K$_{3}$Cu$_{3}$As$_{2}$ [R-3m] by r²SCAN => 1D u$_{rms}$(K) at 298 K 0.164 Å, 1D u$_{rms}$(Cu) at 298 K 0.153 Å, 1D u$_{rms}$(As) at 298 K 0.133 Å
ScHf2NiCu2Al3 [Amm2] by r²SCAN => cell parameter a 3.965 Å, length of lattice vector b 11.17 Å, lattice parameter c 6.489 Å, crystallographic density D$_{x}$ 7.726 g/cm³, average nearest-neighbor distance ⟨d$_{NN}$⟩ 2.549 Å, shortest interatomic distance d$_{min}$ 2.482 Å
TiMoN2 [R-3m] by RPA@r²SCAN => E$_{f}$ -0.97 eV per atom
CdSnSTe [P21/m] by PBEsol => cell parameter a 7.127 Å, length of lattice vector b 4.151 Å, lattice parameter c 7.203 Å, crystallographic density D$_{x}$ 6.462 g/cm³, average nearest-neighbor distance ⟨d$_{NN}$⟩ 2.826 Å
Hf$_{3}$Au$_{5}$ [P4/mmm] by r²SCAN => partial DOS of Hf 5d states at E$_{F}$ per eV and Hf atom 0.92, partial DOS of Au 5d states at E$_{F}$ per eV and Au atom 0.078
Y4Pd2In5 [P2/m] by r²SCAN => optical dielectric constant (real part, 633 nm) -3.7, ε″(633 nm) 15
AgBi$_{3}$O$_{2}$(PO$_{4}$)$_{2}$ [P1], hydrogen interstitial by r²SCAN with HSE06 band edges => (0/+) defect level above the top of the valence band 2.73 eV, (0/+) defect level below the bottom of the conduction band 0.99 eV, (-/0) defect level above the top of the valence band 2.79 eV, (-/0) defect level below the bottom of the conduction band 0.93 eV
pyrite IrSe$_{2}$ by HSE06 => theoretical band gap E$_{g}$ 0.00 eV [observed: IrSe2 (Pnma): band gap = 1.0 eV (powder, 300 K, optical absorption)]
Pnma SrH2(001) on I-42m Cu2CdSiTe4(001) by r²SCAN+rVV10 => work of separation (WoS) 1.01 J/m2, shortest nearest-neighbour distance across the interface 1.63 Å, interface dipole potential -1.68 eV
BaMg$_{6}$Bi$_{4}$ [I4/mmm] by HSE06 => theoretical band gap including spin-orbit coupling 0.00 eV
hexagonal close-packed Y by vdW-DF3-opt2 => C33 86.3 GPa, C44 25.2 GPa [observed: C33 = 76.9 GPa, C44 = 24.31 GPa (hcp, single crystal, 300 K, adiabatic)]
ordered Sn$_{0.125}$Si$_{0.875}$ [R3] by LDA => V/N 19.0 A^3/atom